Calculated properties

MgSc5N6 (C2/m) was studied in r2SCAN, where its plasma frequency equals 2.96 eV, its Fermi velocity v_F (rms) equals 3.83 ×10⁵ m/s, its ρλ equals 22.5 ×10⁻¹⁶ Ω m², its min. plasma freq. equals 2.94 eV, its maximum plasma energy ħω_p equals 2.99 eV and its product of bulk resistivity and mean free path (ρ_0λ) along the optimal axis equals 22.0 ×10⁻¹⁶ Ω m². UH8C14O6 (C2/m) was studied in r2SCAN+rVV10, where its average electron effective mass equals 27.00 mₑ. Within r2SCAN+rVV10, TlAgBaCl6 (P312) is found to have a splitting of the top two valence bands of 0.00 eV. Within HSE06, Tl3Ba2UTe6 (C2/m) is found to have a calculated energy band gap of 0.93 eV. Ba3YFe2O9 (P3m1) was studied in r2SCAN+U, where its hole effective mass m_h* in the (001) plane equals 5.7 mₑ. Ge3SbO4F3 (P1) was studied in G0W0+BSE, where its binding energy E_b of the lowest-energy direct exciton equals 1.124 eV, its optical gap (lowest bright exciton) equals 4.057 eV and its 589 nm refractive index with excitonic contributions included equals 1.927. Rb2PaU2S6 (C2/m) was studied in r2SCAN+rVV10, where its net magnetic moment μ equals 0.64 μB/atom. Ni2V4O9 (Cc) was studied in r2SCAN+U, where its per-atom electron population of the occupied Ni(3d) states equals 8.2, its band center ε_3d − E_VBM of occupied Ni states equals -3.87 eV, its per-atom electron population of the occupied V(3d) states equals 3.0, its band center ε_3d − E_VBM of occupied V states equals -3.26 eV, its per-atom electron population of the occupied O(2p) states equals 5.0 and its band center ε_2p − E_VBM of occupied O states equals -4.60 eV. Within HSE06, Fe2SnS4 (Pnma) is found to have a calculated minimum direct band gap of 2.13 eV and a calculated band gap including spin-orbit coupling of 2.09 eV. RbCuSe (P63/mmc) was studied in r2SCAN+D3(BJ), where its calculated energy band gap equals 0.50 eV. Tl3ScSb2S6 (C2/m) was studied in r2SCAN+rVV10, where its hole effective mass at 2° from the c* axis equals 0.80 mₑ and its effective mass of holes in the plane normal to that direction equals 0.40 mₑ. Within r2SCAN, MgIn2As2 (P63/mmc) is found to have a visible light transmittance of a 10 nm film of 28 %, a bandwidth of hyperbolic dispersion of 0.06 eV and an interband ε_2 averaged over 800–2500 nm of 0.78. Within RPBE, Y3Fe5O12 (Ia-3d) is found to have a ΔE_f of -2.04 eV per atom. Measurements on it find a formation enthalpy of -4980 kJ/mol (cubic garnet, powder, 298 K, oxide melt drop solution calorimetry). LaTaSn (P4/nmm) was studied in r2SCAN, where its net magnetic moment μ equals 0.21 μB/atom. Electrons in GaTaF6 (Fm-3m) was studied in HSE06+SOC (remark: The electrons are so heavy that they may hop rather than move in bands, which the calculation assumes), where its highest power factor normalised by the relaxation time at room temperature equals 7.2 ×10¹⁰ W/(m K² s), its highest power factor normalised by the relaxation time at 600 K equals 5.2 ×10¹⁰ W/(m K² s) and its highest power factor normalised by the relaxation time at 900 K equals 3.8 ×10¹⁰ W/(m K² s). YCrMoO6 (P-31c) was studied in r2SCAN+U shifted to the HSE06 gap, where its direct absorption onset at α = 1 μm⁻¹ equals 2.98 eV, its calculated onset–gap separation (E_onset − E_gap) equals 0.27 eV, its direct absorption onset at α = 10 μm⁻¹ equals 3.06 eV, its 589 nm absorption coefficient due to k-conserving transitions equals 0.00 per μm and its ideal solar conversion efficiency of a 0.5 micron thick PV cell without phonon-assisted absorption equals 4.4 %.